According to r2SCAN+rVV10, C$_{12}$H$_{6}$N$_{4}$ in No. 15 has an atomic volume of 10.6 A^3/atom. In the lab, it shows a volume of 11.37 Å³/atom (293 K, diffraction). According to r²SCAN, W on ZnS(001) has an interfacial energy per unit area (γ$_{int}$) of 2.02 J/m2. According to MVS, Ir$_{7}$Hg in No. 225 has a density of states within about 0.2 eV of the Fermi energy of 0.830 states/eV per atom. According to r²SCAN, Rh5InAl4 in P4/mmm has a plasma frequency of 4.6 eV, an rms Fermi velocity of 0.65 ×10⁶ m/s, a spin-summed density of states at the Fermi energy of 0.27 per eV per atom, an electron–phonon coupling constant λ of 0.17, a λ$_{tr}$ of 0.14 and a phonon energy at which the cumulative transport electron-phonon coupling reaches half its total of 19 meV. According to r²SCAN, TiTaMnRu in No. 99 has a Ta quadrupolar coupling constant C$_{Q}$ (absolute value) of 131 MHz, a highest pure quadrupole resonance frequency of tantalum of 28.0 MHz, a main component V$_{zz}$ of the EFG tensor at Mn of 0.45 ×10²¹ V/m², a Mn quadrupolar asymmetry parameter η$_{Q}$ of 0.00, a Mn quadrupolar coupling constant C$_{Q}$ (absolute value) of 3.62 MHz and a highest pure quadrupole resonance frequency of manganese of 1.09 MHz. At the r2SCAN+rVV10 level, SrAg$_{2}$InSe$_{4}$ in No. 121 shows a bulk elastic modulus of 50 GPa. According to HSE06, Ag$_{2}$CdSiTe$_{2}$Se$_{2}$ in No. 5 has a high-frequency dielectric constant of 7.48, a RI of 2.74, a Δn of 0.095, a reflectance in the transparent region below the gap of 0.216 and an electronic polarizability of 36.4 Å³ per formula unit. According to r²SCAN, MgPtZn in No. 74 has an imaginary part of the interband dielectric function at 3 eV of 7.1 and an imaginary part of the interband dielectric function at 5 eV of 6.9. At the r²SCAN level, Ti$_{10}$PdSb$_{5}$ in No. 97 shows a single-crystal elastic constant C11 of 243 GPa, a single-crystal elastic constant C12 of 101 GPa, a single-crystal elastic constant C13 of 66.9 GPa, a single-crystal elastic constant C33 of 229 GPa, a single-crystal elastic constant C44 of 50.7 GPa and a single-crystal elastic constant C66 of 84.4 GPa. According to r²SCAN, LaNiBN in No. 129 (remark: without LO-TO splitting) has a highest-frequency Γ mode without LO–TO splitting of 985 1/cm. At the HSE06 level, the tellurium self-interstitial (Te$_\text{i}$) in CsLiHgTe$_{2}$ in No. 119 shows an ε(+/2+) − E$_{v}$ of 0.25 eV, an E$_{c}$ − ε(+/2+) of 1.25 eV, an ε(0/+) − E$_{v}$ of 0.27 eV and an E$_{c}$ − ε(0/+) of 1.23 eV. According to MACE-MPA-0 (machine-learned potential), monoclinic KRb3AuICl2 in Pm has a formation energy per atom of -1.49 eV atom⁻¹. According to GFN1-xTB (tight binding), Ga$_{2}$AlP$_{2}$As in No. 69 has an atomic volume of 18.0 A^3/atom. At the r²SCAN level, MgCoPb in No. 129 shows a lowest zone-center optical phonon frequency (negative if imaginary) of 74.00 1/cm. According to r2SCAN with spin–orbit coupling, Zr3Ti2Co3 in Cmcm has a Ti orbital moment for magnetization along the a axis of 0.002 Bohr magnetons. According to r2SCAN+U, Sc2AlCrO6 in R3 has a net magnetization of 0.00 μB per atom. At the HSE06 level, Ag2AlBS4 in I-4 shows a calculated bandgap energy of 3.21 eV. At the r2SCAN+U level, CsTl$_{2}$NpI$_{8}$ in No. 2 shows a main component V$_{zz}$ of the EFG tensor at Cs of -1.78 ×10²¹ V/m², a Cs quadrupolar asymmetry parameter η$_{Q}$ of 0.83, a Cs quadrupolar coupling constant C$_{Q}$ (absolute value) of 0.147 MHz, a highest pure quadrupole resonance frequency of cesium of 0.029 MHz, a main component V$_{zz}$ of the EFG tensor at Tl of -7.21 ×10²¹ V/m² and a Tl quadrupolar asymmetry parameter η$_{Q}$ of 0.42. According to r²SCAN, barium zinc oxysulfide in No. 186 has a lowest zone-center optical phonon frequency (negative if imaginary) of 50.21 1/cm, an average electronic part of the relative permittivity of 4.580, a polarization-averaged long-wavelength refractive index of 2.140 and a birefringence n$_{∥}$ − n$_{⊥}$ relative to the optic axis of -0.202. At the r2SCAN+rVV10 with HSE06 band edges level, a film of Mg$_{2}$Si(111) (Fm-3m) on ZrGeTe$_{4}$(010) (Cmc2$_{1}$) shows a valence band offset E$_{v}$(film) − E$_{v}$(substrate) of 0.188 eV and a conduction band offset E$_{c}$(film) − E$_{c}$(substrate) of 0.0878 eV. At the r²SCAN level, CrPd$_{14}$In in No. 123 shows a maximum ρλ over the transport axes of 10.6 ×10⁻¹⁶ Ω m² and a spin polarization of the current of 5 %. At the PBEsol level, the PtAu$_{5}$Ag$_{4}$ (101) surface in No. 123 (11.3 Å thick layer) (remark: doubtful) shows a density of states within about 0.2 eV of the Fermi energy of 0.429 states/eV per atom. At the r²SCAN level, YPdCu4 in P-6m2 shows a bare plasma frequency ω$_{pl}$ of 5.14 eV, a root-mean-square Fermi velocity of 5.29 ×10⁵ m/s, an interconnect figure of merit ρλ of 11.2 ×10⁻¹⁶ Ω m², an ω$_{p}$,min of 4.28 eV, a Drude plasma energy (maximum over directions) of 6.52 eV and a figure of merit ρλ along the optimal transport axis of 7.85 ×10⁻¹⁶ Ω m². According to r2SCAN+rVV10, ZrSe$_{2}$ monolayer supported on Sn(100) has an unrelaxed interfacial cleavage energy of 0.443 J/m2, an interfacial separation d$_{int}$ of 3.136 Å, a contact work function of 4.228 eV and a vacuum level with the sheet relative to that without it of 0.911 eV. According to r2SCAN with HSE06 band edges, the phosphorus self-interstitial (P$_\text{i}$) in CuAu-ordered InGaP$_{2}$ in No. 115 has an ε(0/+) − E$_{v}$ of 0.87 eV, an E$_{c}$ − ε(0/+) of 0.88 eV, an ε(−/0) − E$_{v}$ of 1.16 eV and an E$_{c}$ − ε(−/0) of 0.59 eV. At the r2SCAN+rVV10 level, rhombohedral K3Dy3US8 in #166 shows a hole eff. mass (ab plane) of 15 m₀. According to PET-MAD-S 1.6 (machine-learned potential), Cs2AuBr in R3m has a formation energy per atom of -1.19 eV atom⁻¹. At the r2SCAN+rVV10 level, a-(HfO$_{2}$)$_{0.802}$(Sc$_{2}$O$_{3}$)$_{0.198}$ (remark: a learned potential made the glass) shows a glass-limit thermal conductivity at room temperature from Cahill's formula of 0.96 W/(m K), a Cahill minimum lattice thermal conductivity κ$_{min}$ at high temperature of 1.1 W/(m K), a longitudinal speed of sound of 5.02 km/s and a transverse sound velocity v$_{t}$ of 2.59 km/s. At the DD-RSH-CAM level, Co replacing Er in rhombohedral KErO2 in #166 (remark: further charges may be stable; 4f levels left out) shows an ε(2−/−) − E$_{v}$ of 7.31 eV and an E$_{c}$ − ε(2−/−) of 0.03 eV. According to r²SCAN, HfTiAu$_{6}$ in No. 12 has a maximum ρλ over the transport axes of 28.5 ×10⁻¹⁶ Ω m². At the PET-OMat-S (machine-learned potential) level, Ga2AlBSb4 in P-42m shows a bulk elastic modulus of 55 GPa. At the r2SCAN+rVV10 level, RaTa$_{2}$Se$_{4}$ in No. 57 shows a net magnetization of 0.00 μB per atom.